Crystal	Symmetry	Case	Functional	Result	experiment
HfSe6TaZr	#156	+1% equibiaxial strain in (0001)	OFR2	density of states within about 0.2 eV of the Fermi level 0.327 states/eV per atom	-
GePbSi	#164	under biaxial strain of +2.4% in the (0001) plane, other dimensions fixed	DFT-PBEsol	density of states within about 0.2 eV of the Fermi level 0.532 states/eV per atom; energy relative to the unstrained cell 9.852 meV/atom; mean in-plane stress, positive in tension 2.469 GPa	-
GeSiTi	#44	-	BEEF-vdW	density of states within about 0.2 eV of the Fermi level 0.527 states/eV per atom; mean Fermi velocity 5.624 10⁵ m/s	-
CoHf4Zr	#123	-	LDA (VWN)	density of states within about 0.2 eV of the Fermi level 1.085 states/eV per atom	-
Ca3Pd2Ag	P4/mmm	(110) surface, 5.0 Å film	DFT (LDA)	density of states within about 0.2 eV of the Fermi level 0.389 states/eV per atom	-
BaSbY	#129	-	DFT-HSE06	density of states within about 0.2 eV of the Fermi level 0.449 states/eV per atom	-
ordered Mg0.5Zn0.5Sc(110)	#123	film 4.7 angstroms in thickness	DFT-r2SCAN	density of states within about 0.2 eV of the Fermi level 1.062 states/eV per atom	-
HfSiTi	#129	-	LAK	density of states within about 0.2 eV of the Fermi level 0.747 states/eV per atom	-
α-Ti	-	under uniaxial strain of +1% in the [11-20] direction, other dimensions fixed	DFT-HSE06	density of states within about 0.2 eV of the Fermi level 0.571 states/eV per atom; mean Fermi velocity 4.186 10⁵ m/s; energy relative to the unstrained cell 1.125 meV/atom; uniaxial stress, positive in tension 1.951 GPa	-
CuLaNiSi2	#129	+1.5% equibiaxial strain in (001)	DFT (LDA)	density of states within about 0.2 eV of the Fermi level 0.420 states/eV per atom	-
AgAuCu2	#139	-	DFT-PBEsol	density of states within about 0.2 eV of the Fermi level 0.291 states/eV per atom; mean Fermi velocity 10.94 10⁵ m/s; shear modulus (Hill average) 38.03 GPa; Young's modulus (Hill average) 105.5 GPa; elastic constant C11 205.7 GPa; elastic constant C12 114.3 GPa	-
BaGePd2	#166	-	r²SCAN+rVV10	density of states within about 0.2 eV of the Fermi level 0.572 states/eV per atom	-
PbSiSn	#156	-	DFT (LDA)	density of states within about 0.2 eV of the Fermi level 0.102 states/eV per atom; shear modulus (Hill average) 28.32 GPa; Young's modulus (Hill average) 71.59 GPa; elastic constant C11 92.85 GPa; elastic constant C12 32.58 GPa; elastic constant C13 26.27 GPa	-
NRu2	#141	-	DFT (LDA)	density of states within about 0.2 eV of the Fermi level 1.186 states/eV per atom	-
MgZn2Ir	Fm-3m	-	DFT-PBEsol	density of states within about 0.2 eV of the Fermi level 0.367 states/eV per atom; mean Fermi velocity 8.332 10⁵ m/s; Drude plasma energy (mean over directions) 7.108 eV; resistivity times mean free path, ρλ (mean over directions) 8.705 10⁻¹⁶ Ω m²	-
D022-GaMn3	#139	under uniaxial strain of +1% in the [001] direction	optB88-vdW	density of states within about 0.2 eV of the Fermi level 0.794 states/eV per atom; mean Fermi velocity 2.835 10⁵ m/s; spin polarisation near the Fermi level -55.49 %; largest spin moment on one atom 2.932 μB	unstrained GaMn3 (I4/mmm): ordered moment = 2 μB (powder, for Mn, neutron diffraction)